Simulation summary

PtSi₃As₂ (P1, #1) by r2SCAN + SOC (remark: The undoped crystal's own electrons and holes change the coefficient by 10 μV/K or more up to 10¹⁸ per cm³ at 600 K and up to 10¹⁹ at 900 K, and the second set's often at heavier doping and lower temperature too. Those values, of which some even have their sign reversed, hang on the gap, and on giving electrons and holes the same relaxation time. r2SCAN usually makes a gap too narrow. HSE06 gives these bands a gap of 0.76 eV) → intrinsic S(600 K) along the σ_max axis -286 μV K⁻¹, intrinsic S(900 K) along the σ_max axis -228 μV K⁻¹, undoped Seebeck coefficient along the second-best conducting direction at 600 K 137 μV K⁻¹
NbW4Mo5 (P4/mmm) by r²SCAN → absorption cross section per unit volume of a small sphere in water from 400 to 700 nm 10 μm²/μm³, absorption cross section per unit volume of a small sphere in water from 700 to 1350 nm 4.1 μm²/μm³
Sc₄O₃N (Pm3̄m, #221) by r²SCAN → stiffness matrix element C11 430 GPa, stiffness matrix element C12 85.2 GPa, stiffness matrix element C44 119 GPa
SrNb₂V₂O₁₁ (R3̄m, #166) by HSE → calculated energy gap 3.6 eV [expt.: SrNb2V2O11 (Cm): band gap = 2.01 eV (powder, UV-vis diffuse reflectance)]